{"compound": "TiIrNiAl", "space_group": "P4mm, No. 99", "method": "PBEsol", "V/N [Å^3/atom]": 13.3}
{"compound": "wurtzite InN", "space_group": "P63mc, No. 186", "system": "+4.5% biaxial strain in the (0001) plane", "method": "PBEsol", "V/N [Å^3/atom]": 16.2, "lab value": "unstrained InN (P63mc): volume = 15.39 Å³/atom (diffraction)"}
{"compound": "PbIBr", "space_group": "P-6m2", "method": "rev-vdW-DF2", "V/N [Å^3/atom]": 34.5}
{"compound": "rhombohedral CdTiO3", "method": "PBE", "V/N [Å^3/atom]": 12.2, "lab value": "volume = 11.85 Å³/atom (diffraction)"}
{"compound": "wurtzite ZnTe", "space_group": "P63mc, No. 186", "method": "LDA", "V/N [Å^3/atom]": 27.3, "lab value": "volume = 27.59 Å³/atom (diffraction)"}
{"compound": "CsMgInSb2", "space_group": "I-4m2, No. 119", "method": "r2SCAN+rVV10", "V/N [Å^3/atom]": 34.5}
{"compound": "halite (NaCl)", "method": "optB88-vdW", "V/N [Å^3/atom]": 21.8, "lab value": "volume = 22.42 Å³/atom (295 K, diffraction)"}
{"compound": "Li2PbSiS4", "space_group": "I-42m, No. 121", "method": "r2SCAN+rVV10", "V/N [Å^3/atom]": 20.1}